Compound & Space group & System & Method & Result & lab value \\
\hline
PdGaSb & F-43m & - & r2SCAN meta-GGA & mass per unit volume 8.07 g/cc; energy above the convex hull of competing phases 117 meV per atom; cohesive energy of the solid 3.50 eV per atom; DOS at the Fermi level 0.32 per eV per atom & - \\
CdSb2S3Br2 & P-3m1 & - & r2SCAN+rVV10 & magnetic moment 0.0 μB/atom & - \\
Mg4MnO5 & R-3m & u: 6.2, double counting: following, kelvin: 600 & PBEsol+DMFT at 600 K with U = 6.2 eV & DMFT magnetic-ion character of the band-edge states (lesser of the two edge values, 0 if there is no gap or a broad band defines it) 0.0 % & - \\
CaCdO2 & P4/mmm & neutral O vacancy (next to 4 Ca and 2 Cd), 32-atom cell & r2SCAN+D4 & computed maximum bandgap in the neighbourhood of the Fermi energy 0.836 eV; computed E_gap (HOMO-LUMO) 0.836 eV & undoped Cd0.5Ca0.5O (alloy, Fm-3m): optical gap = 2.83 eV \\
Bi3SbSe3Te3 & Pm & atomically thin sheet, 2 layers & PBE+D3(BJ) & cleaving energy 0.4 J m-2 & - \\
NiTi & Cmcm & on the lattice of ZrNi & DFT (PBEsol) & average nearest-neighbor distance ⟨dNN⟩ 2.605 angstrom; Ti-site bond length averaged over the 7 nearest neighbours 2.677 angstrom & - \\
NiUGe & Pnma & - & r2SCAN meta-GGA & largest local moment 2.14 μ_B; saturation magnetization 0.00 T; Fermi-level spin polarization magnitude 0.0 %; magnetic energy difference ΔE = E_other − EFM (lowest-energy other order) -45 meV per magnetic atom & - \\
ScSbSe2Te & - & atomically thin sheet, two layers, parallel, Te over Sb & PBE+D3(BJ) & interlayer binding energy of the bilayer 0.384 J m-2 & - \\
B2 RbH & - & - & DD-RSH-CAM with spin-orbit coupling & computed Eg^dir − Eg (DD-RSH-CAM) 0.96 eV & - \\
Pb2CaF6 & P-3m1 & - & HSE06 hybrid DFT & computed Eg 6.0 eV & - \\
Fe7Co5Ni2 & Cmmm & - & DFT (PBE) & average DOS within approximately ±0.4 eV of the Fermi level 0.944 states/eV per atom; electron spin polarization in an energy window around EF -67.41 %; maximum site-projected spin moment 2.809 μ_B & - \\
PdAc2BaO5 & P4/mbm & - & r2SCAN meta-GGA & mass per unit volume 8.53 g/cc; energy above the convex hull of competing phases -6 meV per atom; cohesive energy of the solid 5.87 eV per atom & - \\
WTc2O6 & P42/mnm & - & r2SCAN meta-GGA & mass per unit volume 8.04 g/cc; cohesive energy of the solid 5.99 eV per atom; DOS at the Fermi level 0.085 per eV per atom & - \\
CuFeSeS & I212121 & - & r2SCAN meta-GGA & largest local moment 3.37 μ_B; saturation magnetization 0.00 T; magnetic energy difference ΔE = E_other − EFM (lowest-energy other order) -366.6 meV per magnetic atom & - \\
ZnBi2Te4 & C2 & - & HSE06 hybrid DFT & computed smallest direct gap 0.75 eV & - \\
TiBeSi & P63/mmc & - & DFT (PBE) & formation enthalpy -0.5 eV per atom & - \\
AgTeO3 & P21/m & - & r2SCAN meta-GGA & mass per unit volume 6.81 g/cc; energy above the convex hull of competing phases -7 meV per atom; cohesive energy of the solid 3.53 eV per atom & - \\
LaPO4 & P6222 & - & PET-MAD, Reuss's bound at 300 K (on a structure that the potential relaxed and DFT didn't) & Reuss-averaged bulk modulus BR at 300 K (ML potential) 89 GPa & LaPO4 (P21/c): bulk modulus = 125 GPa (single crystal, high-pressure single-crystal X-ray diffraction) \\
ZnPtC3N3 & P21/m & - & r2SCAN meta-GGA & formation enthalpy 0.3 eV per atom & - \\
Ga4Mn & Im-3m & double counting: fixed, kelvin: 600 & PBEsol+DMFT at 600 K with a fixed double counting & DMFT magnetic-ion character of the band-edge states (lesser of the two edge values, 0 if there is no gap or a broad band defines it) 0.0 %; average long-lived magnetic moment of the Mn atoms from DMFT 0.7 μ_B & - \\
4H-Ge & - & +2.4% biaxial strain in the (0001) plane & HSE06 hybrid DFT & computed Eg 0.0 eV & - \\
CdMgSSe & P3m1 & - & DFT (PBEsol) & mass per unit volume 4.050 g/cc; average nearest-neighbor distance ⟨dNN⟩ 2.497 angstrom; lattice parameter a 4.173 angstrom; unit cell dimension c 6.737 angstrom; Mg-site bond length averaged over the 4 nearest neighbours 2.526 angstrom & - \\
SrTlCs2Br5 & Ima2 & - & r2SCAN meta-GGA & formation enthalpy -1.9 eV per atom & - \\
SrLi2SiO4 & P3121 & - & DD-r2SCANH with spin-orbit coupling & computed Eg 8.4 eV & - \\